anti-ThCr2Si2-type Gd2BiO2(103) grown on β-Mg2V2O7(001) / r²SCAN+rVV10 / shortest film–substrate distance: 2.06 Å / dipole-induced potential shift at the interface: -0.76 eV
Dy3U2Ru4 (C2/m) / r²SCAN / formation energy: -0.46 eV/atom
orthorhombic ScAlN2(010) [wurtzite (10-10)] on top of cubic GeTe(110) / r²SCAN+rVV10 with HSE06 band edges / valence-band edge of ScAlN2 above that of GeTe: -2.26 eV / conduction-band edge of ScAlN2 above that of GeTe: 1.67 eV
ZnMn2Te4 (Fd-3m) / r²SCAN+DMFT at 600 K with no U on the anions and a fixed double counting / DMFT-calculated visible light transmission (VLT) through a 10 nm metal layer: 40 % / energy gap of the paramagnetic phase in the DMFT optical-response calculation: 0.0 eV / DMFT optical spectral weight below 0.5 eV relative to band theory: 100 % / optical absorption coefficient α at λ = 5000 nm (DMFT): 20.0 per μm / reflectance at a wavelength of 5000 nm from dynamical mean-field theory: 78 % / DMFT solar absorptance of a flat surface: 56.4 %
Ti(10-10)/single-layer MoSSe (S side down) / r²SCAN+rVV10 (remark: the sheet didn't stay whole) / work per unit area to rigidly separate the interface: 3.878 J m⁻² / interlayer distance: 1.443 Å / work function Φ of the contact: 3.955 eV / sheet-induced vacuum level shift: 0.539 eV
V3Mn4Al (Pmmm) / r²SCAN / volume per atom: 13.6 Å^3/atom
perovskite rubidium manganese trifluoride (Pm-3m) / RPBE (remark: of the electrons alone, at long wavelengths) / index of refraction: 1.58 / double refraction: 0.000; vs measured: refractive index 1.478 (at 589 nm)
Zn2(TeO3)F2 (Pnma) / r²SCAN + spin-orbit coupling / VB spin splitting: 0.00 meV / valence-band spin-splitting coefficient α: 0.00 eV Å / spin splitting of the conduction band: 0.00 meV / linear spin-splitting coefficient of the conduction band: 0.00 eV Å
BaGdZn3GaO7 (P63mc) / r²SCAN (remark: has imaginary modes; without LO-TO splitting) / maximum zone-center phonon frequency (no LO-TO splitting): 687 cm-1
Sr2Ni(PO4)2 (P2_1/c) / r²SCAN+U and HSE06 / highest polar LO phonon frequency: 1158 cm-1
C20H14F2N2 (P2_1/c) / r²SCAN+rVV10 / C–H nearest-neighbor distance: 1.08 Å / C–N nearest-neighbor distance: 1.28 Å / C–F nearest-neighbor distance: 1.35 Å / smallest carbon–carbon separation d_min: 1.38 Å
rutile IrO2(100) grown on fcc Cu(110) / r²SCAN+rVV10 / work of separation per unit area: 2.41 J m⁻² / shortest film–substrate distance: 1.92 Å / Φ(IrO2) − Φ(Cu): 1.56 eV
cubic Ni3B7O13Cl boracite / r²SCAN+U / volume per atom: 9.0 Å^3/atom; vs measured: Ni3B7O13Cl (Pca21): volume 9.07 Å³/atom (diffraction)
La2PdGa3Ge4 (P-4m2) / r²SCAN / La 5d contribution to N(E_F) in states per eV per La atom: 0.29 / La 4f contribution to N(E_F) in states per eV per La atom: 0.12 / Pd 4d contribution to N(E_F) in states per eV per Pd atom: 0.15 / Ga 4s contribution to N(E_F) in states per eV per Ga atom: 0.065 / Ga 4p contribution to N(E_F) in states per eV per Ga atom: 0.14 / Ge 4s contribution to N(E_F) in states per eV per Ge atom: 0.045
PrFe4B4 (P4_2/n), (120) facet / r²SCAN / surface energy per unit area: 2.15 J m⁻²
Y3Ni2AuIn3 (P-62m), (10-10) surface, 6.5 Å film / GGA-PBEsol / WF: 3.35 eV
pyrite-type nickel diselenide / r²SCAN / Weiss temperature: -509 K
MoPt3 (P4/mmm) / GGA-PBEsol / elastic tensor component C13: 219.2 GPa / elastic tensor component C33: 436.4 GPa / elastic tensor component C44: 119.2 GPa / Poisson's ratio (Hill): 0.318 / polycrystalline longitudinal sound velocity: 4.898 km s⁻¹ / polycrystalline shear wave velocity: 2.530 km s⁻¹
CaSnAs2O8 (C2/m) / PBEsol+D3(BJ) (remark: doubtful: it includes the strain energy of another functional's geometry) / formation energy: -1.75 eV/atom
Pd5Sn2 (Cccm) / r²SCAN / ρλ along the worst axis: 21.5 ×10⁻¹⁶ Ω m²
CrSeBr (chromium selenide bromide) (Pmmn) / r²SCAN+rVV10 / K_0: 31 GPa
Mn3Co4Ge (Fmmm) / PBEsol+DMFT / long-time d-shell moment in the paramagnet (maximum over sites): 3.362 μB / largest equal-time local magnetic moment of any d shell: 3.555 μB
Zr2TiAu (P4_2/mmc) / r²SCAN / smallest zirconium–zirconium separation d_min: 2.64 Å / smallest titanium–titanium separation d_min: 2.71 Å / Ti–Au nearest-neighbor distance: 3.01 Å
Rb3LaBi2S6 (C2/m) / r²SCAN+rVV10 shifted to the HSE06 gap / n_∞: 2.50 / ion-clamped dielectric constant: 6.25 / refractive index at a wavelength of 589 nm: 2.71 / double refraction at long wavelengths: 0.195 / birefringence at 589 nm: 0.267 / V_d: 9.2
Sr6ScAl(BO3)6 (R-3), holes / HSE06 + spin-orbit coupling (remark: The holes are so heavy that they may hop rather than move in bands, which the calculation assumes) / peak thermoelectric power factor per relaxation time at 300 K: 4.5 ×10¹⁰ W/(m K² s) / peak thermoelectric power factor per relaxation time at 600 K: 4.9 ×10¹⁰ W/(m K² s) / peak thermoelectric power factor per relaxation time at 900 K: 4.7 ×10¹⁰ W/(m K² s)
HgCoCl4 (P-42c) / HSE / maximum absolute site-projected moment within Co spheres: 2.60 μB
Cs2PdF6 (Fm-3m) / r²SCAN / energy above the ground-state hull: 0.0 meV/atom / crystal binding energy relative to isolated atoms: 3.55 eV/atom / theoretical density: 4.41 g/cm^3
Ba2B2O5 (P-1) / r²SCAN / B–O nearest-neighbor distance: 1.35 Å / Ba–O nearest-neighbor distance: 2.61 Å
FrCuF3 (P4/mbm) / HSE / maximum absolute site-projected moment within Cu spheres: 0.79 μB
Pd4Pt5Ag2 (C2/m) / r²SCAN / density of states at the Fermi level with spin-orbit coupling: 1.07 per eV per atom
MgAg12Ga3 (P4/mmm) / r²SCAN / elastic stiffness constant C11: 106 GPa / elastic stiffness constant C12: 89.7 GPa / elastic stiffness constant C13: 89.4 GPa / elastic stiffness constant C33: 103 GPa / elastic stiffness constant C44: 42.7 GPa / elastic stiffness constant C66: 41.3 GPa
Ag2ZnO4 (I4_1/a) / r²SCAN / average atomic basin volume of silver from Bader analysis: 13.0 Å^3 / average atomic basin volume of zinc from Bader analysis: 9.6 Å^3 / average atomic basin volume of oxygen from Bader analysis: 11.3 Å^3